{"compound": "LaSe2", "space_group": "Pma2", "method": "mBEEF", "computed band gap [eV]": 0.80, "expt.": "LaSe2 (P21/c): band gap 1.06 eV (film, optical transmission)"}
{"compound": "ordered Hg₀.₅Zn₀.₅S", "space_group": "Pmn2₁", "method": "GW (G0W0@r²SCAN)", "computed band gap [eV]": 1.53}
{"compound": "TlFeBr₄", "space_group": "Pnna", "method": "HSE06", "computed band gap [eV]": 2.65}
{"compound": "BiTlF₆", "space_group": "R3̄", "system": "+2.4% biaxial strain in the (10-10) plane, other dimensions held", "method": "TASK", "computed band gap [eV]": 3.20}
{"compound": "Li₄SrCa₃Al₄N₈", "space_group": "P1", "method": "r2SCAN", "computed band gap [eV]": 3.11}
{"compound": "GaAlNP", "space_group": "Pmn21", "method": "MN12-SX", "computed band gap [eV]": 0.57}
{"compound": "MgPb₅", "space_group": "P6̄2m", "method": "r2SCAN", "computed band gap [eV]": 0.00}
{"compound": "BaSrSe₂O₆", "space_group": "R3̄", "method": "PBEsol", "computed band gap [eV]": 4.25}
{"compound": "PaVCl₆", "space_group": "C2/m", "method": "HSE06", "computed band gap [eV]": 3.20}
{"compound": "La5NiAg2", "space_group": "Pbam", "method": "r2SCAN", "computed band gap [eV]": 0.00}
{"compound": "Mg3SnO", "space_group": "Pm-3m", "method": "r2SCAN", "computed band gap [eV]": 0.00}
{"compound": "TlAuNpTe₃", "space_group": "P2₁/m", "method": "HSE06", "computed band gap [eV]": 0.00}
{"compound": "Rh₂HgZnIn₄", "space_group": "P4₂/m", "method": "HSE06", "computed band gap [eV]": 0.00}
{"compound": "SrAg₄Ge₃", "space_group": "P4/mmm", "system": "on the lattice of SrZn4Ge3", "method": "PBEsol", "computed band gap [eV]": 0.00}
{"compound": "RbNa₂Np₂O₇", "space_group": "I4/mmm", "method": "HSE06", "computed band gap [eV]": 3.01}
{"compound": "In5Ga3As5Sb3", "space_group": "R3m", "system": "+2.4% biaxial strain in the (0001) plane", "method": "vdW-DF-cx", "computed band gap [eV]": 0.00}
{"compound": "ScTlTe2O8", "space_group": "P-3m1", "method": "rSCAN", "computed band gap [eV]": 3.52}
{"compound": "SrMoMnP₂", "space_group": "I4̄m2", "method": "HSE06", "computed band gap [eV]": 0.00}
{"compound": "KLiS", "space_group": "P4/nmm", "method": "HSE06", "computed band gap [eV]": 4.16}
{"compound": "BaSrAu2Si2", "space_group": "P-6m2", "system": "2 + 2 superlattice", "method": "HSE06", "computed band gap [eV]": 0.00}
{"compound": "Ag₈MnIn₇Te₁₂Se₃I", "space_group": "P1", "method": "HSE06", "computed band gap [eV]": 1.06}
{"compound": "Sc2Pt4GaGe", "space_group": "Amm2", "method": "r2SCAN", "computed band gap [eV]": 0.00}
{"compound": "laitakarite (Bi₄Se₃)", "space_group": "R3̄m", "system": "+3% biaxial strain in the (0001) plane", "method": "rVV10", "computed band gap [eV]": 0.00}
{"compound": "double perovskite Ba₂ZnMoO₆", "system": "start: r²SCAN", "method": "GW (G0W0@r²SCAN)", "computed band gap [eV]": 3.83}
{"compound": "Sr2Bi2O2Te3", "space_group": "C2/m", "method": "GW (G0W0@r²SCAN)", "computed band gap [eV]": 1.48}
{"compound": "Ag2H6As2IBr", "space_group": "Pm", "method": "HSE06", "computed band gap [eV]": 3.08}
{"compound": "TiTaAl₂", "space_group": "P2/m", "method": "HISS", "computed band gap [eV]": 0.00}
{"compound": "CdZn₆S₇", "space_group": "R3m", "method": "DD-RSH-CAM", "computed band gap [eV]": 3.32}
{"compound": "Fr₂US₄", "space_group": "I4/mmm", "method": "r²SCAN+rVV10", "computed band gap [eV]": 0.75}
{"compound": "Sc₃HfZr₂Ni₆", "space_group": "C2/m", "system": "+2% biaxial strain in the (001) plane, other dimensions held", "method": "HSE06", "computed band gap [eV]": 0.00}
{"compound": "cubic pyrochlore Y₂Ge₂O₇", "method": "an optimally tuned hybrid with spin-orbit coupling", "computed band gap [eV]": 5.98}
{"compound": "Au₃Al", "space_group": "Immm", "method": "HSE06", "computed band gap [eV]": 0.00}